DFT results

r²SCAN+rVV10 run on TaC(100)/Tm(0001) finished: work of separation = 3.16 J/m², shortest distance across the interface = 2.39 Å, ΔΦ (TaC relative to Tm) = 0.172 eV
r2SCAN meta-GGA run on Pt7Nd3Sb4 [C2/m] finished: 5d orbital population per Nd atom (occupied states) = 2.2, occupied Nd 5d band centre relative to EF = -3.05 eV, 5d orbital population per Pt atom (occupied states) = 9.0, occupied Pt 5d band centre relative to EF = -3.44 eV, 5s orbital population per Sb atom (occupied states) = 1.6, occupied Sb 5s band centre relative to EF = -10.19 eV
r²SCAN+rVV10 shifted to the HSE06 gap run on Nb3I7Br [Cm] finished: n∞ = 3.01, optical permittivity ε_opt = 9.05, n at 589 nm = 3.22, optical birefringence (λ → ∞) = 0.549, Δn(589 nm) = 0.726, lowest photon energy with direct absorption coefficient α_dir ≥ 1 μm⁻¹ = 1.00 eV
DFT (PBEsol) run on Ga3SbAs4 [P3m1] finished: density of states N(E) averaged over approximately EF ± 0.2 eV = 0.337 states/eV per atom
r²SCAN shifted to the HSE06 gap run on AgIrK2H6 [P-3m1] finished: lowest photon energy with direct absorption coefficient α_dir ≥ 1 μm⁻¹ = 4.15 eV, calculated onset–gap separation (E_onset − E_gap) = 0.33 eV, lowest photon energy with direct absorption coefficient α_dir ≥ 10 μm⁻¹ = 4.30 eV, absorption coefficient at 589 nm from direct transitions = 0.00 per μm, limiting efficiency of a 0.5-micrometre-thick solar cell based on the direct absorption spectrum = 0.1 %
r²SCAN+rVV10 run on amorphous As37Se46Te17 (remark: a learned potential made the glass; this method failed its lab check; its conductivities tend to be low) finished: κAF(100 K) = 0.130 W/m-K, κAF(150 K) = 0.137 W/m-K, κAF(200 K) = 0.141 W/m-K, κAF(250 K) = 0.142 W/m-K, κAF(400 K) = 0.144 W/m-K, κAF(500 K) = 0.144 W/m-K
r2SCAN meta-GGA run on GaYSr2S5 [Cmc21] finished: NN Ga–S separation = 2.21 Å, NN Y–S separation = 2.63 Å, NN Sr–S separation = 2.98 Å
r²SCAN and r²SCAN+rVV10 run on ZnN2H4Te [P21] (remark: signs depend on the cell's orientation) finished: Pockels coefficient r12 = 1.63 pm/V, Pockels coefficient r61 = 1.36 pm/V, Pockels coefficient r32 = 1.14 pm/V, Pockels coefficient r22 = -0.67 pm/V, Pockels coefficient r41 = 0.30 pm/V, Pockels coefficient r63 = 0.11 pm/V
r²SCAN with HSE06 band edges run on orthorhombic diarsenic pentoxide, interstitial H, assuming phase equilibrium with the bulk decomposition products (remark: further charges may be stable) finished: energy of defect formation with the Fermi level at the gap centre = 0.04 eV
Boltzmann equation in r²SCAN run on In6TeO12 [R-3] finished: fraction of the phonon thermal conductivity carried by interband tunneling at 300 K (r2SCAN BTE) = 9.82 %, ratio of the largest to the smallest principal lattice thermal conductivity at 300 K calculated with r2SCAN = 1.34, κ_lat along the lowest-conductivity axis (T = 300 K, r²SCAN) = 4.56 W/m-K, mean fractional phonon linewidth ⟨Γ/ω⟩ at T = 300 K from r²SCAN = 2.4 %, r2SCAN BTE lattice thermal conductivity at 300 K, averaged over x, y and z = 5.07 W/m-K
r2SCAN meta-GGA run on CoFeSi [F-43m] finished: formation energy per atom = -0.1 eV/atom
r²SCAN and HSE06 run on AlMnNd3S7 [P63] (remark: signs depend on the cell's orientation) finished: d14 coefficient = -1.1 pC/N, d15 coefficient = 1.4 pC/N, d31 coefficient = 14.3 pC/N, d33 coefficient = -41.8 pC/N
r2SCAN meta-GGA run on CaMgTaN3 [P21/m] finished: electron effective mass m* = 0.51 m_e
r²SCAN+rVV10 with HSE06 band edges run on RbNaS [P4/nmm], Ca on Na's site, in the growth that favours it most (remark: further charges may be stable) finished: energy of defect formation with the Fermi level at the gap centre = -0.30 eV
r2SCAN meta-GGA run on cubic Laves phase Ru2Pu (remark: doubtful) finished: atomic volume = 18 A^3/atom [observed: volume 17.38 Å³/atom (diffraction)]
r2SCAN meta-GGA run on AlRu3Nb2 [Cmmm] finished: Fermi-level DOS projected onto Nb 4d orbitals (per eV per Nb atom) = 0.78, Fermi-level DOS projected onto Ru 4d orbitals (per eV per Ru atom) = 0.44, Fermi-level DOS projected onto Al 3p orbitals (per eV per Al atom) = 0.036